Simulation summary

According to r2SCAN+U shifted to the HSE06 gap, Ni15O28 (P-1) has a refractive index (589 nm, 42° from c) of 2.52, a RI at 589 nm (vibration direction 38° from a) of 3.28 and a n (λ = 589 nm, E at 32° to b) of 3.32.

At the r2SCAN+rVV10 shifted to the HSE06 gap level, Rb2U2HfSe6 (C2/m) shows a n (λ = 589 nm, E at 26° to b) of 1.29, a RI at 589 nm (vibration direction 25° from a) of 1.53 and a refractive index at 589 nm approximately along c* of 2.31.

At the r2SCAN shifted to the HSE06 gap level, NaAlMo2O8 (C2/c) shows a refractive index at 589 nm nearly normal to the bc plane of 1.93, an index of refraction for b-polarized light (589 nm) of 1.95 and a refractive index (589 nm, 3° from c) of 1.97.

At the r2SCAN+rVV10 shifted to the HSE06 gap level, C13H10O3S4 (P-1) shows a refractive index (589 nm, 48° from c) of 1.32, a RI at 589 nm (vibration direction 7° from a) of 1.61 and a n (λ = 589 nm, E at 34° to b) of 2.15.

According to r2SCAN+rVV10 shifted to the HSE06 gap, C14H18BrNOS (P21) has a refractive index (589 nm, 7° from c) of 1.67, an index of refraction for b-polarized light (589 nm) of 1.73 and a refractive index at 589 nm nearly normal to the bc plane of 1.89.

According to r2SCAN+U shifted to the HSE06 gap, BaCaVF6 (P-31c) has an ordinary refractive index at 589 nm of 1.47 and a refractive index nc at 589 nm of 1.46.

At the r2SCAN+rVV10 shifted to the HSE06 gap level, Cs4AsH (C2/c) shows a RI at 589 nm (vibration direction 9° from a) of 2.84, a refractive index at 589 nm approximately along c* of 2.75 and an index of refraction for b-polarized light (589 nm) of 2.75.

At the r2SCAN+rVV10 shifted to the HSE06 gap level, C44H24N4 (P-1) shows a RI at 589 nm (vibration direction 38° from a) of 1.44, a refractive index at 589 nm approximately along c* of 2.05 and a n (λ = 589 nm, E at 41° to b) of 3.39.

At the r2SCAN+U shifted to the HSE06 gap level, KFeGe2O6 (C2/c) shows a refractive index (589 nm, 4° from c) of 1.84, an index of refraction for b-polarized light (589 nm) of 1.90 and a refractive index at 589 nm nearly normal to the bc plane of 1.92.

According to r2SCAN shifted to the HSE06 gap+SOC, Fr3IF2 (Immm) has a real part of the refractive index for E ∥ a at 589 nm of 1.72, an index of refraction for b-polarized light (589 nm) of 1.72 and a refractive index nc at 589 nm of 1.70.

At the r2SCAN+rVV10 shifted to the HSE06 gap level, Rb2SnI2Br4 (I4/mmm) shows an ordinary refractive index at 589 nm of 2.10 and a refractive index nc at 589 nm of 2.37.

According to r2SCAN+rVV10 shifted to the HSE06 gap, KTlCl4 (I41/a) has an ordinary refractive index at 589 nm of 1.86 and a refractive index nc at 589 nm of 1.82.

At the r2SCAN shifted to the HSE06 gap level, BaSrSn (Pnma) shows a real part of the refractive index for E ∥ a at 589 nm of 3.38, an index of refraction for b-polarized light (589 nm) of 3.15 and a refractive index nc at 589 nm of 4.18.

According to r²SCAN, Ti2NbMn3 (P4/mmm) (uniaxial strain ∥ [001]: -2.25%) (remark: doubtful: two programs disagree under PBEsol) has a refractive index at 589 nm of 5.056 and an extinction coefficient k at 589 nm of 3.221.

At the r2SCAN+rVV10 shifted to the HSE06 gap level, C6H4AgN3O3 (P21/c) shows a RI at 589 nm (vibration direction 10° from a) of 1.71, a refractive index at 589 nm approximately along c* of 1.86 and an index of refraction for b-polarized light (589 nm) of 1.96.

At the r2SCAN+rVV10 shifted to the HSE06 gap level, C16H8I2N2O2 (P21/c) shows a RI at 589 nm (vibration direction 33° from a) of 0.00, an index of refraction for b-polarized light (589 nm) of 1.86 and a refractive index (589 nm, 40° from c) of 2.05.

According to r2SCAN+U+rVV10 shifted to the HSE06 gap, Rb2MnGeI6 (P1) has a RI at 589 nm (vibration direction 49° from a) of 2.11, a n (λ = 589 nm, E at 13° to b) of 2.14 and a refractive index (589 nm, 36° from c) of 2.22.

According to r2SCAN+rVV10 shifted to the HSE06 gap, BaSb2S4 (Cmcm) has a real part of the refractive index for E ∥ a at 589 nm of 4.17, an index of refraction for b-polarized light (589 nm) of 4.00 and a refractive index nc at 589 nm of 4.42.

According to r2SCAN shifted to the HSE06 gap, Sr2BiScO6 (P21/c) has a refractive index (589 nm, 23° from c) of 2.07, an index of refraction for b-polarized light (589 nm) of 2.08 and a RI at 589 nm (vibration direction 12° from a) of 2.08.

According to r2SCAN shifted to the HSE06 gap, Sr2CeZnS5 (Cmc21) has a real part of the refractive index for E ∥ a at 589 nm of 2.66, an index of refraction for b-polarized light (589 nm) of 2.68 and a refractive index nc at 589 nm of 2.50.

According to r2SCAN+rVV10 shifted to the HSE06 gap, AsSe2 (P21) has an index of refraction for b-polarized light (589 nm) of 3.72, a refractive index (589 nm, 48° from c) of 3.95 and a RI at 589 nm (vibration direction 32° from a) of 4.00.

At the r2SCAN+U shifted to the HSE06 gap level, Mg30CrVO32 (P4/mmm) shows an ordinary refractive index at 589 nm of 1.71 and a refractive index nc at 589 nm of 1.72.

At the r2SCAN+rVV10 shifted to the HSE06 gap level, Rb3LaCe2Se6 (C2/m) shows a refractive index n for 589 nm light polarised normal to (001) of 2.03, an index of refraction for b-polarized light (589 nm) of 2.14 and a real part of the refractive index for E ∥ a at 589 nm of 2.14.

At the r2SCAN+U+rVV10 shifted to the HSE06 gap level, Ga2CrCl8 (C2/m) shows an index of refraction for b-polarized light (589 nm) of 1.70, a RI at 589 nm (vibration direction 43° from a) of 1.74 and a refractive index (589 nm, 42° from c) of 1.77.

According to r2SCAN+rVV10 shifted to the HSE06 gap, LaAgSe2 (Pm) has a refractive index (589 nm, 19° from c) of 3.25, an index of refraction for b-polarized light (589 nm) of 3.28 and a RI at 589 nm (vibration direction 33° from a) of 3.47.

At the r2SCAN+rVV10 shifted to the HSE06 gap level, C12H10O2PbS2 (P21/c) shows a refractive index at 589 nm approximately along c* of 2.12, an index of refraction for b-polarized light (589 nm) of 2.35 and a RI at 589 nm (vibration direction 9° from a) of 2.47.

According to r2SCAN shifted to the HSE06 gap, CuMg2IrO6 (P1) has a refractive index n for 589 nm light polarised nearly perpendicular to (010) of 3.08, a RI at 589 nm (vibration direction 12° from a) of 3.60 and a refractive index (589 nm, 12° from c) of 4.25.

According to r2SCAN shifted to the HSE06 gap, CaSiP2 (P41212) has an ordinary refractive index at 589 nm of 3.29 and a refractive index nc at 589 nm of 3.26.

According to r2SCAN shifted to the HSE06 gap, CaF2 (P-62m) has an ordinary refractive index at 589 nm of 1.52 and a refractive index nc at 589 nm of 1.51. When CaF2 (Fm-3m) is measured, the refractive index is 1.434 (at 589 nm) and the refractive index is 1.4 (approximate).

At the r2SCAN+rVV10 shifted to the HSE06 gap level, C6H5IN2O2 (P-1) shows a n (λ = 589 nm, E at 18° to b) of 1.65, a refractive index (589 nm, 49° from c) of 2.18 and a refractive index (589 nm, 45° from c) of 2.66.

At the r2SCAN+rVV10 shifted to the HSE06 gap level, C10H11NO8Zn (P21) shows an index of refraction for b-polarized light (589 nm) of 1.75, a RI at 589 nm (vibration direction 37° from a) of 1.77 and a refractive index (589 nm, 42° from c) of 1.92.

According to r2SCAN+U+rVV10 shifted to the HSE06 gap, Na2AgCrBr6 (R3) has an ordinary refractive index at 589 nm of 2.27 and a refractive index nc at 589 nm of 2.32.